With r2SCAN meta-GGA, we obtain for YPt₃Ge (yttrium platinum germanide) (space group #99) a magnetic moment per atom of 0.00 Bohr magnetons per atom.
Calculations on Mg₂MnGaN₄ (magnesium manganese gallium nitride) (space group #31) with MS1 yield a magnetic moment per atom of 0.25 Bohr magnetons per atom.
With r2SCAN meta-GGA, we obtain for TiTaIn2 (space group P4/mmm) a magnetic moment per atom of 0.00 Bohr magnetons per atom.
Calculations on intermetallic CrPd₄Cu₃ (space group #123) with r2SCAN meta-GGA yield a magnetic moment per atom of 0.00 Bohr magnetons per atom.
With r2SCAN meta-GGA, we obtain for intermetallic Zr₂MoAl₃ (space group #123) a magnetic moment per atom of 0.00 Bohr magnetons per atom.
With r2SCAN meta-GGA, we obtain for intermetallic HgZn₁₀Pb (space group #141) a magnetic moment per atom of 0.00 Bohr magnetons per atom.
With HSE06 hybrid DFT, we obtain for PbY₂Te₄ (lead yttrium telluride) (space group #62) a magnetic moment per atom of 0.00 Bohr magnetons per atom.
Calculations on NiSeO4·H2O (space group C2/c) with r²SCAN+U yield a magnetic moment per atom of 0.00 Bohr magnetons per atom.
Calculations on intermetallic La₂MgPd₃Be₁₂ (space group #191) with r2SCAN meta-GGA yield a magnetic moment per atom of 0.00 Bohr magnetons per atom.
With r2SCAN meta-GGA, we obtain for magnesium metagermanate (MgGeO₃) (space group #12) a magnetic moment per atom of 0.00 Bohr magnetons per atom.
Calculations on VGaO3 (space group P63/mmc) with v2-sregTM yield a magnetic moment per atom of 0.40 Bohr magnetons per atom.
With r²SCANh, we obtain for LaY₁₇Bi₆O₃₆ (lanthanum yttrium bismuth oxide) (space group #1) a magnetic moment per atom of 0.00 Bohr magnetons per atom.
Calculations on CsSnSb (cesium tin antimonide) (space group #62) with r2SCAN meta-GGA yield a magnetic moment per atom of 0.00 Bohr magnetons per atom.
Calculations on NaMnSe2 (space group I-4m2) with DFT-LDA yield a magnetic moment per atom of 0.90 Bohr magnetons per atom.
With HSE06 hybrid DFT, we obtain for intermetallic Mn₂CoAl (space group #216) a magnetic moment per atom of 2.11 Bohr magnetons per atom. When it is measured, the saturation moment per atom is 0.515 μB (polycrystal, 5 K, SQUID VSM magnetisation).
Calculations on intermetallic Sr₈Zn₂Ga (space group #12) with r2SCAN meta-GGA yield a magnetic moment per atom of 0.09 Bohr magnetons per atom.
Calculations on copper(II) chloride (CuCl₂) (space group #88) with r2SCAN meta-GGA yield a magnetic moment per atom of 0.33 Bohr magnetons per atom.
Calculations on LiPrGe (lithium praseodymium germanide) (space group #189) with HSEsol yield a magnetic moment per atom of 0.67 Bohr magnetons per atom.
Calculations on SrGaAs (strontium gallium arsenide) (space group #156) with r2SCAN meta-GGA yield a magnetic moment per atom of 0.00 Bohr magnetons per atom.
With r²SCAN+rVV10, we obtain for intermetallic CeAuBi₂ (space group #129) a magnetic moment per atom of 0.00 Bohr magnetons per atom.
With r²SCAN+U, we obtain for Cu₂Ta₂O₇ (copper tantalum oxide) (space group #15) a magnetic moment per atom of 0.00 Bohr magnetons per atom.
With DFT (PBEsol), we obtain for RbIrAsO₆ (space group #149) a magnetic moment per atom of 0.12 Bohr magnetons per atom.
With r²SCAN+rVV10, we obtain for PrBi₃Se₆ (praseodymium bismuth selenide) (space group #11) (remark: 4f moments left out) a magnetic moment per atom of 0.00 Bohr magnetons per atom.
Calculations on Ru2FeAl (space group Fm-3m) (spins tetrahedral) with DFT-LDA yield a magnetic moment per atom of 0.00 Bohr magnetons per atom.